Crystal & Symmetry & Case & experiment & Functional & Result \\
\hline
wurtzite ZnS & P6$_3$mc, no. 186 & - & volume 19.81 Å³/atom (diffraction) & PBE+D3 & volume 19 Å³ per atom \\
Y$_2$NbMnSi$_2$ & P$\bar{4}$m2, no. 115 & - & - & r2SCAN & electrons per atom (filled shells, Si 3p) 3.2; band centre from the Fermi level (filled shells, Si 3p) -2.61 eV \\
LaMg$_2$PtSi & I4mm, no. 107 & - & - & r2SCAN & states at Fermi level with spin-orbit coupling 0.36 per eV per atom; cohesive energy with spin-orbit coupling 4.20 eV/atom \\
Na$_2$SrCaSb$_2$ & P$\bar{4}$m2, no. 115 & periodic 1/1 multilayer & - & r2SCAN & volume 35 Å³ per atom \\